Calculated properties

When Al on Zn's site in AgZn2GaO4 (I-42m) is calculated with DD-RSH-CAM (remark: further charges may be stable), the transition level above valence band (+1/0) is 2.69 eV and the transition level below conduction band (+1/0) is 0.03 eV.
When brucite-type ferrous hydroxide is calculated with HSE06+D3, the volume is 8.1 Å³/atom. In the lab, Fe(OH)2 (Cmcm) shows a volume of 7.45 Å³/atom (diffraction).
We ran r2SCAN+U+rVV10 on K2TlVCl6 (P-1) and found that its energy above hull is 43 meV/atom, its density is 3.18 g/cm³ and its formation energy with spin-orbit coupling is -1.707 eV/atom.
We ran r2SCAN+rVV10 on TlCuPaSe3 (Cmcm, no. 63) and found that its sizes of spin moments (with spin-orbit coupling, Pa) is 0.87 μB.
We ran RPBE on weissbergite (TlSbS2) (P-1) (remark: of the electrons alone, at long wavelengths) and found that its refractive index is 2.35 and its birefringence is 1.14.
We ran DFT-r2SCAN on amorphous Si0.74La0.26O1.87 (remark: a learned potential made the glass) and found that its formation energy is -3.131 eV/atom.
We ran DFT-r2SCAN on V5Si3N (P6_3/mcm, no. 193) and found that its mean interband ε2 from 800 to 2500 nm is 46.
We ran DFT-r2SCAN on TlCuPuS3 (Cmcm, no. 63) and found that its electrons per atom (filled shells, Tl 6s) is 1.9, its band centre from the valence band top (filled shells, Tl 6s) is -4.46 eV, its electrons per atom (filled shells, Tl 6p) is 0.8, its electrons per atom (filled shells, Cu 3d) is 9.6, its band centre from the valence band top (filled shells, Cu 3d) is -2.17 eV and its electrons per atom (filled shells, Pu 6d) is 2.5.